When D022 Ni3Nb (compare: structure) is calculated with DFT-LDA, the V0 (LDA) is 11.58 Å³/atom and the formation energy in the local density approximation is -0.342 eV per atom. When it is measured, the volume is 12.14 Å³/atom (diffraction). When Ni3Nb (δ) is measured, the formation enthalpy is -130 kJ/mol.

We ran DFT-LDA on orthorhombic BeB2C2 (No. 59) (compare: mixture) and found that its V0 (LDA) is 7.51 Å³/atom and its formation energy in the local density approximation is -0.111 eV per atom.

We ran DFT-LDA on hexagonal CuScGe (No. 189) (compare: elements) and found that its V0 (LDA) is 15.18 Å³/atom and its formation energy in the local density approximation is -0.737 eV per atom.

We ran DFT-LDA on tetragonal IrLaSi3 (No. 107) (compare: mixture) and found that its V0 (LDA) is 17.47 Å³/atom and its formation energy in the local density approximation is -0.913 eV per atom. In the lab, IrLaSi3 (I4mm) shows a volume of 17.99 Å³/atom (diffraction).

When rhombohedral Pt3Li4O8 (No. 166) (compare: mixture) is calculated with DFT-LDA, the V0 (LDA) is 10.16 Å³/atom and the formation energy in the local density approximation is -1.421 eV per atom.

We ran DFT-LDA on CaEr6Ir2Po2 (Imm2) (compare: mixture) (remark: 4f levels left out) and found that its V0 (LDA) is 25.42 Å³/atom and its formation energy in the local density approximation is -0.827 eV per atom.

When orthorhombic SrB2O4 (No. 60) (compare: structure) is calculated with DFT-LDA, the V0 (LDA) is 11.63 Å³/atom and the formation energy in the local density approximation is -3.006 eV per atom. In experiments on SrB2O4 (Pbcn), the volume is 12.26 Å³/atom (293 K, diffraction).

We ran DFT-LDA on triclinic Mo2CuGdK2O10 (No. 2) (compare: mixture) and found that its V0 (LDA) is 14.14 Å³/atom, its formation energy in the local density approximation is -2.325 eV per atom and its highest LDA on-site magnetic moment is 6.78 μ_B.

We ran DFT-LDA on triclinic ordered Ta0.5Nb0.5SCl3 (No. 2) (compare: mixture) and found that its V0 (LDA) is 23.38 Å³/atom and its formation energy in the local density approximation is -1.342 eV per atom.

When tetragonal ordered Ga0.5Al0.5Cl2 (No. 88) (compare: mixture) is calculated with DFT-LDA, the V0 (LDA) is 23.83 Å³/atom and the formation energy in the local density approximation is -1.419 eV per atom.

When tetragonal HgB2S4 (No. 82) (compare: mixture) is calculated with DFT-LDA, the V0 (LDA) is 16.39 Å³/atom and the formation energy in the local density approximation is -0.366 eV per atom.

When monoclinic NpCa2LiO6 (No. 14) (compare: mixture) is calculated with DFT-LDA, the V0 (LDA) is 12.11 Å³/atom and the formation energy in the local density approximation is -3.021 eV per atom.